Experimentally, HfV2 (Fd-3m) has a C44 of 17 GPa (200 K, sound velocity). Within optB86b-vdW, cubic Laves phase HfV₂ is found to have a C33 of 159 GPa, a C44 of 2.0 GPa and a C66 of 2.0 GPa.
Experiment gives Ca3Fe2Si3O12 (Ia-3d) a C44 of 85 GPa (andradite, garnet, single crystal, 298 K, 96 mol% andradite). Within r²SCAN+D4, andradite (Ca₃Fe₂Si₃O₁₂) is found to have a C33 of 287 GPa, a C44 of 82.7 GPa and a C66 of 82.7 GPa.
Within DFT (PBEsol), In1 S2 Sc1 in No. 166 is found to have a C33 of 110.8 GPa, a C44 of 28.48 GPa, a Poisson's ratio ν_H in the Hill approximation of 0.258, a longitudinal sound velocity v_l (polycrystalline) of 4.733 km/s, a shear sound speed (polycrystalline) of 2.704 km/s and a θ_D from the mean sound velocity of 321.1 K.
ordered In₀.₆Ga₀.₄Sb in No. 160 was studied in DFT (PBEsol), where its C33 equals 88.04 GPa, its C44 equals 21.00 GPa, its Poisson's ratio ν_H in the Hill approximation equals 0.283, its H_V (empirical estimate) equals 3.489 GPa, its longitudinal sound velocity v_l (polycrystalline) equals 3.678 km/s and its shear sound speed (polycrystalline) equals 2.025 km/s.
Experiment gives ZrC (Fm-3m) a C44 of 160 GPa (roughly, at room temperature, from phonon dispersion curves). rocksalt ZrC was studied in r²SCAN0, where its C33 equals 501 GPa, its C44 equals 185 GPa and its C66 equals 185 GPa.
Within DFT-LDA, Cu2SnBr6 in R-3 is found to have a C33 of 27.87 GPa, a C44 of 5.76 GPa and a Poisson's ratio ν_H in the Hill approximation of 0.303.
Within r2SCAN meta-GGA, Al1 Y1 Zn2 in No. 194 (in the YPd₂Al lattice) is found to have a C33 of 102.7 GPa, a C44 of 61.66 GPa, a Poisson's ratio ν_H in the Hill approximation of 0.250, a longitudinal sound velocity v_l (polycrystalline) of 5.146 km/s, a shear sound speed (polycrystalline) of 2.972 km/s and a θ_D from the mean sound velocity of 370.1 K.
In the lab, LaAg (Pm-3m) shows a C44 of 20.9 GPa (270 K, elastic constant measurement). B2 LaAg was studied in vdW-DF3-opt2, where its C33 equals 67.7 GPa, its C44 equals 23.4 GPa and its C66 equals 23.4 GPa.
Within DFT (PBEsol), SrCa2LaRu in P4/mmm is found to have a C33 of 94.03 GPa, a C44 of 18.80 GPa, a Drude ħω_p (rms average over x, y and z) of 2.828 eV, an ab-plane unscreened plasma frequency of 2.754 eV, an unscreened plasma frequency along c of 2.969 eV and a directionally averaged resistivity–mean free path product of 23.36 10⁻¹⁶ Ω m².
Within r²SCAN+D3, skutterudite CeFe₄P₁₂ is found to have a C33 of 390 GPa, a C44 of 144 GPa and a C66 of 144 GPa.
Measurements on YS (Fm-3m) find a C44 of 30 GPa. Within DFT (PBE), rocksalt YS in No. 225 is found to have a C33 of 229 GPa, a C44 of 22.6 GPa and a C66 of 22.6 GPa.
Experiment gives PbTe (Fm-3m) a C44 of 13 GPa (rock salt, 300 K). B1 PbTe was studied in rev-vdW-DF2, where its C33 equals 117 GPa, its C44 equals 13.9 GPa and its C66 equals 13.9 GPa.
Experiment gives Gd (P63/mmc) a C33 of 71.2 GPa (hexagonal, single crystal, 298 K) and a C44 of 20.8 GPa (hexagonal, single crystal, 298 K). Within revPBE, hcp Gd is found to have a C33 of 66.7 GPa, a C44 of 21.2 GPa and a C66 of 21.8 GPa.
Al2 Ca1 S4 in No. 97 was studied in DFT (PBEsol), where its C33 equals 147.7 GPa, its C44 equals 26.47 GPa, its Poisson's ratio ν_H in the Hill approximation equals 0.253, its longitudinal sound velocity v_l (polycrystalline) equals 5.611 km/s, its shear sound speed (polycrystalline) equals 3.225 km/s and its θ_D from the mean sound velocity equals 385.7 K.
Within PBE+D3, skutterudite PrRu₄P₁₂ is found to have a C33 of 316 GPa, a C44 of 107 GPa and a C66 of 107 GPa.
Within DFT (PBEsol), F6 In1 Zn1 in No. 148 is found to have a C33 of 60.75 GPa, a C44 of 33.31 GPa, a Poisson's ratio ν_H in the Hill approximation of 0.083, a longitudinal sound velocity v_l (polycrystalline) of 3.132 km/s, a shear sound speed (polycrystalline) of 2.112 km/s and a θ_D from the mean sound velocity of 286.0 K.
Within DFT (PBEsol), Ti5Mo4 in P-3m1 is found to have a C33 of 260.4 GPa, a C44 of 41.36 GPa, a Poisson's ratio ν_H in the Hill approximation of 0.374, a longitudinal sound velocity v_l (polycrystalline) of 5.565 km/s, a shear sound speed (polycrystalline) of 2.499 km/s and a θ_D from the mean sound velocity of 335.8 K.
LaPtIn3 in I4mm was studied in BEEF-vdW, where its C33 equals 76.93 GPa, its C44 equals 22.88 GPa, its Poisson's ratio ν_H in the Hill approximation equals 0.361, its longitudinal sound velocity v_l (polycrystalline) equals 3.182 km/s, its shear sound speed (polycrystalline) equals 1.484 km/s and its θ_D from the mean sound velocity equals 168.0 K.
Within DFT (PBEsol), Ag2AlBSe4 in I-4 is found to have a C33 of 84.99 GPa, a C44 of 14.94 GPa, a Poisson's ratio ν_H in the Hill approximation of 0.386, a longitudinal sound velocity v_l (polycrystalline) of 4.149 km/s, a shear sound speed (polycrystalline) of 1.786 km/s and a θ_D from the mean sound velocity of 216.8 K.
Al3 Ni1 Ta2 in No. 194 was studied in DFT (PBEsol), where its C33 equals 363.8 GPa, its C44 equals 122.0 GPa, its Poisson's ratio ν_H in the Hill approximation equals 0.218, its longitudinal sound velocity v_l (polycrystalline) equals 6.009 km/s, its shear sound speed (polycrystalline) equals 3.607 km/s and its θ_D from the mean sound velocity equals 487.5 K.
smithsonite (ZnCO₃) in No. 167 was studied in revPBE+D3, where its C33 equals 146 GPa, its C44 equals 41.8 GPa and its C66 equals 65.9 GPa.
Experimentally, Mg2Ge (Fm-3m) has a C44 of 47 GPa (single crystal, 298 K, adiabatic). Within revPBE+D3, antifluorite Mg₂Ge is found to have a C33 of 121 GPa, a C44 of 49.6 GPa and a C66 of 49.6 GPa.
Within PBE0, Fe2 O4 Si1 in No. 62 is found to have a C33 of 268 GPa, a C44 of 43.7 GPa and a C66 of 19.1 GPa.
Ge1 Ru4 Ti1 Zn2 in No. 123 was studied in DFT (PBEsol), where its C33 equals 324.2 GPa, its C44 equals 124.6 GPa, its Poisson's ratio ν_H in the Hill approximation equals 0.309, its longitudinal sound velocity v_l (polycrystalline) equals 5.979 km/s, its shear sound speed (polycrystalline) equals 3.142 km/s and its θ_D from the mean sound velocity equals 440.3 K.